Compound	Space group	measured	Functional	Remark	Formation energy [eV atom⁻¹]
AuGaHf	F4̄3m, cubic	-	DFT (LDA)	-	-0.52
GeHgSb₂	I4̄2d, tetragonal	-	DFT (r2SCAN)	-	0.07
Ba2PtAl2	R-3m	-	DFT (r2SCAN)	-	-0.64
PbS	Amm2, orthorhombic	PbS (Fm-3m): formation enthalpy = -100.4 kJ/mol, or -0.5203 eV/atom (298 K)	PET-OMAD-S (machine-learned potential)	-	-0.39
CoNi2H	P-3m1	-	DFT (r2SCAN)	-	0.04
MgSe₂Sn	Pmc2₁, orthorhombic	-	DFT-PBEsol	-	-0.71
Rb2NaNbSe4	Fddd	-	r2SCAN+rVV10	-	-1.24
N₂Sn₃Sr₉	P3̄m1, trigonal	-	DFT (r2SCAN)	-	-0.79
AgBRh₂	P3̄m1, trigonal	-	DFT (r2SCAN)	-	-0.17
CH₈BLiN₂O	C2/c, monoclinic	-	r2SCAN+rVV10	-	-0.50
CaTiGa	P4/nmm	-	DFT (r2SCAN)	-	-0.32
BaBr₅KMn	C2/c, monoclinic	-	r2SCAN+U+rVV10	-	-1.82
ScPdSb2	P4/nmm	-	hybrid DFT (HSE06)	-	-0.79
Cu₉MgY₂	R3̄m, rhombohedral	-	DFT (r2SCAN)	-	-0.12
As₃Cd₂PPb₂	C2, monoclinic	-	hybrid DFT (HSE06)	-	-0.02
K2Mg2Ge2O7	P-31m	-	DFT (r2SCAN)	-	-2.28
BiTeCl	P63mc	formation enthalpy = -165.2 kJ/mol (298 K, from decomposition vapour pressure data)	HSEsol	-	-0.62
Ba₂MgNZn	P4/mmm, tetragonal	-	hybrid DFT (HSE06)	-	-0.21
RbCdSb	P4/nmm	-	r2SCAN+rVV10	-	-0.51
AgF₄Pt	C2/m, monoclinic	-	DFT-PBEsol	-	-1.04
CPt₂W₂	P6₃/mmc, hexagonal	-	DFT (r2SCAN)	-	-0.18
PbCdSe2	P3m1	-	DFT (LDA)	-	-0.36
AuMoTi₂	P4/mmm, tetragonal	-	DFT (r2SCAN)	-	-0.37
BaY2O2	I4/mmm	-	SevenNet-l3i5 (machine-learned potential)	doubtful: it relaxed to a cell whose proportions differ from the given one's by over 8%	-2.30